Simulation summary

At the r2SCAN meta-GGA level, Ca₂SrZn₂ (No. 65) shows an elastic shear modulus of 13.8 GPa, a Young's modulus E of 35.1 GPa, a ν of 0.27, a ρ of 3.12 g/cm³, a hydrostatic bulk modulus of 25.0 GPa and a universal anisotropic index of 0.93.

At the r2SCAN meta-GGA level, CaVAsO6 (P312) shows a V/N of 11.7 A^3/atom.

At the DFT (PBEsol) level, HfPbRb₂Se₄ (No. 2) (P1̄ ordering) shows an energy relative to the P2/m ordering of -25.75 meV per atom.

According to r2SCAN meta-GGA, S substituting for O (site 2 of 3) in AgInSe2O8 (C2/m) (1 in 32) has a calculated widest DOS gap near the Fermi level EF of 1.426 eV and a calculated gap between the highest occupied and lowest unoccupied levels of 1.426 eV.

At the r²SCAN+rVV10 level, C₂₆H₃₀Cl₂F₂N₄O₂Pd (No. 2) shows a F 2p PDOS per atom integrated over occupied states of 5.2 and a mean energy of the filled fluorine 2p states measured from the valence band edge of -6.16 eV.

At the r2SCAN meta-GGA level, DyAsO4 (I41/amd) shows an incompressibility of 146 GPa.

At the HSE06+BSE level, H₆Mg₂Ru (No. 225) shows a real part of the complex refractive index at 589 nm with excitonic effects of 2.354.

According to r²SCAN+U, tetragonal perovskite O₃PbV has an electric field gradient Vzz at Pb of -22.7 ×10²¹ V/m², an electric field gradient asymmetry η at the lead nucleus of 0.00, an electric field gradient Vzz at V of 9.71 ×10²¹ V/m², an electric field gradient asymmetry η at the vanadium nucleus of 0.00, an abs(CQ) for V of 12.2 MHz and a maximum vanadium nuclear quadrupole resonance (NQR) frequency of 2.62 MHz.

According to r2SCAN meta-GGA, Rh3In2Sb (Cmcm) has an electric field gradient Vzz at In of -6.35 ×10²¹ V/m², an electric field gradient asymmetry η at the indium nucleus of 0.35, an abs(CQ) for In of 119 MHz, a maximum indium nuclear quadrupole resonance (NQR) frequency of 19.6 MHz, an electric field gradient Vzz at Sb of -7.97 ×10²¹ V/m² and an electric field gradient asymmetry η at the antimony nucleus of 0.28.

According to r²SCAN+rVV10 with HSE06 band edges, silver(111) on yttrium oxyfluoride (0001) has an n-SBH of 3.14 eV.

At the r2SCAN meta-GGA level, O₆Pb₃Sn (No. 148) shows a conduction-band effective mass of 2.38 m_0.

According to DFT (PBEsol), ordered Cs₀.₅Rb₀.₅I₀.₇₅Br₀.₂₅ (No. 8) has an ε(0) of 5.5.

According to r2SCAN meta-GGA, LiMgPtSn (No. 216) has a V/N of 16.8 A^3/atom. When it is measured, the volume is 16.36 Å³/atom (diffraction).

At the r2SCAN meta-GGA level, Y3Mg3RhGa2 (P-62m) shows a DOS(EF) of 0.72 per eV per atom.

According to rVV10, ordered AlClI₁.₅Br₀.₅ (No. 1) has a calculated band-gap energy of 2.39 eV.

At the r²SCAN+rVV10 level, La₆Mg₂NO (No. 225) shows a L* (CIELAB colour) of 84, a redness (a*) of -3, a CIELAB b* of 6 and a chroma C* of 6.